DFT results

| formula | space group | observed | method | electronic heat capacity coefficient calculated with r2SCAN, after any correction for spin-orbit interaction [mJ/(mol K²)] | anisotropic Migdal–Eliashberg critical temperature T_c (r²SCAN, SOC-corrected where applicable) [K] | electron-phonon coupling constant | isotropic Migdal–Eliashberg critical temperature [K] | λ⟨ω²⟩ (r2SCAN, with any SOC correction) [meV²] | logarithmic average phonon frequency ω_log in r2SCAN, including any spin-orbit correction [meV] |
|---|---|---|---|---|---|---|---|---|---|
| B20 PtAl | P213 | Sommerfeld coefficient 0.86 mJ/(mol K²) (roughly, at low temperatures, from the heat capacity, on a single crystal) | Eliashberg theory (on r²SCAN's linear response, with PBEsol's spin-orbit correction) | 0.83 | 0.0 | 0.16 | 0.0 | 81 | 15.4 |